Simulation summary

Compound, Symmetry, System, Theory, Remark, Result, observed
HgRb₃F₆, P2₁/c, -, DFT-HSE06, -, theoretical minimum direct band gap 1.56 eV; theoretical band gap including spin-orbit coupling 1.58 eV, -
C16H2O6N16Se18S2, P-1, -, G₀W₀@r²SCAN, -, "theoretical direct–fundamental quasiparticle gap difference (G₀W₀, electron–hole interaction neglected) 0.00 eV", -
magnesium selenide, P6₃/m, -, r²SCAN+rVV10, -, electron effective mass 0.28 mₑ, -
V₂CrFeLiCsO₉, P2₁/m, -, DFT-r2SCAN, -, formation energy per atom -2.38 eV per atom, -
HgIn4P4S, R3m, "Eu on Hg's site, in the growth that favours it most", r²SCAN+rVV10 with HSE06 band edges, -, defect formation enthalpy with the Fermi energy at midgap 1.12 eV, -
KH4F5, I41/a, "F vacancy, site 4b at 0 0.25 0.62", r²SCAN with HSE06 band edges, -, (+/−) thermodynamic transition level above the valence band edge 6.89 eV; (+/−) thermodynamic transition level below the conduction band edge 3.06 eV, -
perovskite sodium antimonate, -, -, "r²SCAN, harmonic", -, "softest optical mode frequency at the Γ point (r2SCAN, negative for an unstable mode) 111 cm^-1; max. phonon frequency at q = 0 (r2SCAN, without NAC) 819 cm^-1; lowest r2SCAN phonon frequency at zone-boundary points q = G/2 (negative if imaginary) 79 cm^-1; r²SCAN minimum phonon frequency (negative if imaginary, otherwise set to 0) 0 cm^-1; maximum phonon frequency (r2SCAN) 825 cm^-1; phonon DOS centroid (r2SCAN) 356 cm^-1", -
Cu₆LaP₂, P4/mmm, -, DFT-r2SCAN, -, mean La Bader volume 21.1 Å³; mean Cu Bader volume 12.0 Å³; mean P Bader volume 19.2 Å³, -
PuLi₂F₆, P3̄1m, -, DFT-r2SCAN, -, N_v at 300 K 7.5e+20 cm⁻³; E(VB) − E(VB−1) in the spin channel of the valence-band maximum 0.21 eV; energy separation between the spin-up and spin-down valence-band maxima 2.40 eV, -
CaMnSnO4, Imma, -, r²SCAN+U, -, gravimetric heat capacity at constant volume (298 K) 0.503 J/g·K, -
Nb₃Ir deposited on 3C-SiC(110), -, -, DFT-r2SCAN, -, interface energy per unit area 1.94 J/m^2, -
SnSrP, P4/nmm, -, r²SCAN+rVV10, -, theoretical band gap including spin-orbit coupling 0.00 eV, "band gap 0 eV (a metal, no gap)"
InLa₃Tl₄S₈, R3̄m, -, r²SCAN+rVV10, -, 5s orbital population per In atom (occupied states) 0.9; occupied In 5s band center relative to the valence band maximum -5.99 eV; 5p orbital population per In atom (occupied states) 1.5; 3p orbital population per S atom (occupied states) 4.7; occupied S 3p band center relative to the valence band maximum -2.18 eV, -
Mn₂TaP₂, I4/mmm, -, DFT-r2SCAN, -, theoretical band gap 0.00 eV, -
W2GeSi3, C2, -, DFT-PBEsol, without LO-TO splitting, maximum zone-center phonon frequency (no LO-TO splitting) 373 cm^-1, -
InAu₂Sb, P6̄m2, -, DFT-r2SCAN, -, 5d orbital population per Au atom (occupied states) 9.6; occupied Au 5d band center relative to the Fermi level -5.15 eV; 5s orbital population per In atom (occupied states) 1.4; occupied In 5s band center relative to the Fermi level -5.51 eV; 5p orbital population per In atom (occupied states) 2.0; occupied In 5p band center relative to the Fermi level -3.82 eV, -
AuPtMg, Cm, -, DFT-r2SCAN, -, interband part of Im ε(ω) at a photon energy of 3 eV 12; interband part of Im ε(ω) at a photon energy of 5 eV 5.7, -
IrRhLaSi₂, I4̄m2, -, DFT-r2SCAN, -, electric field gradient V_zz at La -6.88 ×10²¹ V/m²; η of the EFG at La 0.00; magnitude of the La quadrupole coupling constant 34.3 MHz; highest pure quadrupole resonance frequency of lanthanum 7.34 MHz; electric field gradient V_zz at Rh -4.12 ×10²¹ V/m²; η of the EFG at Rh 0.00, -
Al₂CoTa, P4/mmm, -, DFT-r2SCAN, -, average volume per atom 13.9 Å3/atom, -
YTl₂P₂S₇, C2/c, -, r²SCAN+rVV10 shifted to the HSE06 gap, -, "absorption threshold for vertical transitions at α = 1 μm⁻¹ 3.48 eV; theoretical absorption onset relative to the band gap 0.38 eV; absorption threshold for vertical transitions at α = 10 μm⁻¹ 3.99 eV; coefficient of direct absorption for 589 nm light 0.00 per μm; ideal solar cell efficiency η (thickness L = 0.5 μm, direct absorption) 1.7 %", -
Hg₄MgSe₄Te, I4̄m2, +1.2% equibiaxial strain in (001), DFT-HSE06, -, theoretical direct band gap 0.273 eV, -
VHfF₆, Fm3̄m, -, PBE0, -, theoretical band gap 4.74 eV, -
Cu3NbTeSe3, R3m, -, DFT-r2SCAN, -, NN Cu–Se separation 2.44 Å; NN Nb–Se separation 2.44 Å; NN Cu–Te separation 2.60 Å, -
AuPt₄Pd₄, I4/mmm, -, DFT-r2SCAN, -, average spin moment per Pd atom including induced moments 0.31 Bohr magnetons; average spin moment per Pt atom including induced moments 0.40 Bohr magnetons, -